Computed values

trigonal HfPtS4 (space group P-3m1) / MS0 / calculated Eg 0.9 eV
orthorhombic LaMg2Pd (space group Cmcm) / r²SCAN / √⟨u_a²⟩ of Pd at 298 K 0.104 Å / b-axis RMS displacement of Pd at 298 K 0.114 Å / square root of the c-axis mean-square displacement (MSD) of Pd at 298 K 0.104 Å
Ti5WSn2 (space group I4/mmm) / r²SCAN / real part of the dielectric function at 633 nm 7.1 / imaginary part of the dielectric constant at a wavelength of 633 nm 20
tetragonal CsTaAs2 (space group I-42d) / r²SCAN / heat of formation -0.4 eV/atom
monoclinic Ca6NiAg2 (space group P2_1/c) / r²SCAN / heat of formation -0.1 eV/atom
orthorhombic ZnBeTe2 (space group Pna2_1), carriers: holes / HSE / smallest principal hole effective mass (HSE06) 0.33 m0 / HSE06-calculated hole mass mh along the highest-mass direction 0.90 m0 / assured valence-band density of states effective mass at the HSE06 level 0.41 m0 / valence band complexity factor Nv*K* from HSE06 0.9 / assured HSE06 complexity factor for holes 0.9 / minimum vertical separation between the two highest valence bands near the VBM (HSE06) 0.08 eV
Ta4GaC2 (space group Cmcm) / r²SCAN / heat of formation -0.6 eV/atom
P4/mmm TiAlN2(001) [rock salt (100)] on Fd-3m NdMg2(100) / r²SCAN+rVV10 / work of separation 1.57 J m-2 / closest atomic contact across the interface 2.59 Å / work function of the film minus that of the substrate -1.51 eV
tetragonal Pt9AgZn2 (space group P4/mmm) / r²SCAN / Vzz(Zn) -0.52 ×10²¹ V/m² / Zn quadrupolar asymmetry parameter ηQ 0.00 / abs(CQ) for Zn 1.53 MHz / position of the highest-frequency peak in the zinc NQR spectrum 0.459 MHz
orthorhombic Al2TiO5(010) covered by cubic Ir(111) / r²SCAN+rVV10 (remark: this method failed a lab check: work of separation) / work of separation 1.21 J m-2
Ba6NiPd (space group P-31c) / r²SCAN / magnetic moment per atom 0.1 μB per atom
tetragonal Pb2HgSnTe4 (space group P4mm) / HSE / average volume per atom 32 A^3/atom
tetragonal MgZrSb(001) (space group I4/mmm) / r²SCAN / surface energy 0.6 J m-2
monoclinic KPBr4 (space group P2_1/c) / r²SCAN+rVV10 / heat of formation -0.9 eV/atom
monoclinic AuPa(PO4)2 (space group C2/m) / r²SCAN shifted to the HSE06 gap + SOC / refractive index along the b axis at 589 nm 1.73 / real part of the refractive index at 589 nm with the electric field 22° off the a axis 1.75 / refractive index at 589 nm at 37° to the c axis 1.80
CuF2 (space group Pbca) / HSE / maximum absolute local magnetic moment on Cu (atomic-sphere integration) 0.82 μ_B; vs experimental value: CuF2 (monoclinic distorted rutile, P21/c): ordered moment = 0.75 μB (for Cu, neutron powder diffraction)
rhombohedral Ta2Cu2C (space group R-3m) / SevenNet-l3i5 (machine-learned potential) / shear modulus (VRH average) 54.55 GPa / aggregate Young's modulus Y (VRH) 149.0 GPa / elastic stiffness coefficient c11 260.2 GPa / elastic stiffness coefficient c12 141.2 GPa / elastic stiffness coefficient c13 152.3 GPa / elastic stiffness coefficient c33 256.3 GPa
Y2CS (space group P63/mmc) / r²SCAN / Y 4d electron count per atom (filled states) 1.8 / C 2p electron count per atom (filled states) 3.4 / band center ε_2p − E_VBM of occupied C states -0.98 eV / S 3p electron count per atom (filled states) 4.8 / band center ε_3p − E_VBM of occupied S states -3.40 eV
orthorhombic Sc7Ga2Te2 (space group Imm2), wavelength: 633, thickness: 10 / PBEsol, from the optical spectrum / intraband plasma energy ħω_p 1.70 eV
C20H18O2 (space group P-1) / HSE / calculated Eg 4.7 eV
anti-Ruddlesden–Popper Ca4Bi2O, bismuth–calcium anti-site defect pair, charge: 0 / r²SCAN+rVV10 / total energy change on exchanging the positions of two nearby atoms 7.22 eV
hexagonal SrZrCu4Al2 (space group P-6m2) / r²SCAN / shear modulus μ 43.0 GPa / modulus of elasticity in tension 109 GPa / negative ratio of transverse to axial strain 0.26 / density ρ 5.66 g cm⁻³ / bulk modulus B 72.5 GPa / universal anisotropy index A^U 0.65
trigonal YSc2N3 (space group P-3m1) / r²SCAN / calculated Eg 0.4 eV
rhombohedral InAl3(BO3)4 (space group R32), n-type conduction / r²SCAN + SOC / S (900 K, doping 1e+18 cm⁻³) -568 μV K⁻¹ / S (900 K, doping 1e+19 cm⁻³) -371 μV K⁻¹ / S (900 K, doping 1e+20 cm⁻³) -185 μV K⁻¹ / S (900 K, doping 1e+21 cm⁻³) -54 μV K⁻¹
Sm3FeGaS7 (space group P63) / r²SCAN / heat of formation -1.8 eV/atom
CuMn(PO4)2 (space group P21/m), (10-1) surface, ending in 2 O over O, from the bulk band edges / HSE / surface electron affinity (EA) 6.9 eV
trigonal Ba6Pt2Au (space group P-31m) / r²SCAN+rVV10 / shear modulus μ 6.3 GPa / modulus of elasticity in tension 16.6 GPa / negative ratio of transverse to axial strain 0.32 / density ρ 5.66 g cm⁻³ / bulk modulus B 14.7 GPa / universal anisotropy index A^U 3.1
cubic ordered AlSb0.75As0.25 (space group P-43m), Sb_Al / r²SCAN+rVV10 with HSE06 band edges (remark: further charges may be stable) / ZPL position for hole capture by a center of charge 0 0.86 eV / lattice relaxation energy for hole capture by the 0 charge state 0.11 eV / average phonon energy for hole capture in charge state 0 27 meV / S (Huang–Rhys, lower bound) for h⁺ capture at q = 0 4.0 / classical hole capture barrier (q = 0) 1.35 eV / emission peak energy for radiative hole capture in charge state 0 0.75 eV
orthorhombic Sn2VO6 (space group Amm2) / r²SCAN+U+rVV10 / density ρ 6.24 g cm⁻³ / E_compound − E_competing phases 37 meV atom⁻¹
monoclinic C12H8CdI2N4O (space group P2_1) / r²SCAN+rVV10 / hole effective mass along [010] 7.4 m0 / hole mass 2° off the a-axis 20 m0
cubic YMgPdAu (space group F-43m) / r²SCAN / reflection dip wavelength λ_dip 420 nm / reflectance at the local minimum of the reflection spectrum 27 %
P63/mmc Ti3AlC2(0001) on F-43m GaN(111)A / r²SCAN+rVV10 / closest atomic contact across the interface 1.97 Å / interface dipole potential -1.41 eV